When TaVGaC [P63mc] is calculated with DFT-r2SCAN, the real permittivity ε′ at 633 nm is 8.4 and the imaginary permittivity ε″ at 633 nm is 16.
When the La_{Y} defect in Ga₂Zn₆Y [P4/mmm] (1 out of 4) is calculated with PET-OMAD-S (machine-learned potential), the ΔE_sub is 0.00 eV.
We ran DFT-r2SCAN on Ca3AuN [Pm-3m] and found that its 5d orbital population per Au atom (occupied states) is 9.9, its E_F-referenced center of mass of the occupied Au 5d partial DOS is -4.47 eV, its 2p orbital population per N atom (occupied states) is 4.9 and its E_F-referenced center of mass of the occupied N 2p partial DOS is -2.09 eV.
We ran r²SCAN+rVV10 on GaBiCs₂Br₆ [I4/m] and found that its Bi–Br nearest-neighbor distance is 2.85 Å, its Ga–Br nearest-neighbor distance is 2.88 Å and its Cs–Br nearest-neighbor distance is 3.79 Å.
When sodium tricyanomelaminate trihydrate [P6̄2c] is calculated with r²SCAN+rVV10, the O NQCC (absolute value) is 8.56 MHz and the maximum oxygen nuclear quadrupole resonance (NQR) frequency is 2.33 MHz.
When CaP2 [Pna21] is calculated with diffusion Monte Carlo on cohesion (with LDA's fixed nodes), the DMC cohesive energy is 3.55 eV/atom.
When Hf₂ON₂ [P1] is calculated with DFT-r2SCAN, the energy above the convex hull is 11 meV/atom, the cohesion energy is 7.49 eV/atom, the calculated density is 10.49 g/cm3 and the SOC-corrected formation energy is -2.455 eV/atom.
We ran a hybrid's calculation of manganese's light (HSE06 ΔSCF on r²SCAN+U's structure, scaled to measurement) on olivine dimagnesium silicate and found that its emission energy E_em of Mn²⁺ is 1.97 eV.
We ran DFT-HSE06 on CuPt-ordered In2AsP [R3m] and found that its calculated bandgap is 0.83 eV.
When Ni₃PtS₆ [R3̄] (R3̄ chemical order, 12% hetero-pairs) is calculated with DFT-PBEsol, the volume is 15.1 Å³ per atom.
When GaNi₃ [I4/mmm] is calculated with DFT-PBEsol, the volume is 11.1 Å³ per atom.
We ran DFT-PBEsol on a (112̄0) slab of BiY₂Te [R3̄m] (thickness t = 8.7 Å) and found that its DOS near E_F (about ±0.2 eV) is 0.598 states/eV per atom.
When TiSmO₃Cl [C2/m] is calculated with DFT-r2SCAN (remark: 4f levels left out), the energy above the convex hull is 0.0 meV/atom and the calculated density is 5.02 g/cm3.
We ran DFT-r2SCAN on Zn₈Au₃Pt [Fmmm] and found that its interband imaginary permittivity ε″ at 0.5 eV is 40, its interband imaginary permittivity ε″ at 0.75 eV is 37, its interband imaginary permittivity ε″ at 1 eV is 25, its interband imaginary permittivity ε″ at 1.25 eV is 22, its interband imaginary permittivity ε″ at 1.5 eV is 18 and its interband imaginary permittivity ε″ at 2 eV is 11.
When ScCoBa₃O₆ [R3̄c] (evaluated at temperature T = 600 K) is calculated with r²SCAN+U, the lattice thermal conductivity κ_L of an individual 100 nm crystallite along the a axis is 1.9 W/mK, the κ_L ∥ b (within one 100 nm grain) is 1.9 W/mK and the lattice thermal conductivity along the c axis within a single 100 nm grain is 5.4 W/mK.
We ran DFT-r2SCAN on Al₆Sr₄O₁₂Te [I4̄3m] and found that its fractional four-phonon contribution to the inverse lifetime of heat-carrying phonons at 300 K from Boltzmann transport theory at the r2SCAN level is 12.5 %.
We ran DFT-r2SCAN on K3RuNb2O6(BO3)2 [Ima2] and found that its largest atom-resolved magnetic moment is 1.40 μB, its magnetisation μ_0M is 0.00 T and its ferromagnetic stabilization energy relative to the lowest competing magnetic order is -70 meV per magnetic atom.
When InHg₂AgS₄ [I4̄2m] (uniaxially strained by +2% along [001]) is calculated with DFT (LDA), the volume is 24.2 Å³ per atom.
We ran DFT-r2SCAN on Ga₂PtNi [C2/m] and found that its intensity reflection coefficient at 450 nm is 45 %, its intensity reflection coefficient at 550 nm is 50 %, its intensity reflection coefficient at 633 nm is 54 % and its intensity reflection coefficient at 650 nm is 55 %.
We ran r²SCAN with HSE06 band edges on the Vac_{Si} defect in wurtz-stannite CdAg₂SiS₄ (remark: further charges may be stable) and found that its transition level ε(-2/-3) measured from the VBM is 1.69 eV, its transition level ε(-2/-3) measured down from the CBM is 0.51 eV, its transition level ε(-3/-4) measured from the VBM is 1.96 eV and its transition level ε(-3/-4) measured down from the CBM is 0.25 eV.
We ran r²SCAN + SOC on electrons in SrAg2Te2 [P-3m1] and found that its Seebeck coefficient (1e+18 cm⁻³ doping, 600 K) is -340 μV/K, its Seebeck coefficient (1e+19 cm⁻³ doping, 600 K) is -160 μV/K and its Seebeck coefficient (1e+20 cm⁻³ doping, 600 K) is -57 μV/K.
As measured, Ru (P63/mmc) has a volume of 13.55 Å³/atom (diffraction). We ran DFT-HSE06 on hcp Ru [P63/mmc] and found that its volume is 13.2 Å³ per atom.
We ran DFT-r2SCAN on the (010) surface of Sr3Ge2B6O16 [P-1] and found that its γ_surf is 0.82 J/m2.
When MgPtIn5 [P4/mmm] is calculated with DFT-r2SCAN, the total DOS at the Fermi energy calculated with SOC is 0.41 per eV per atom.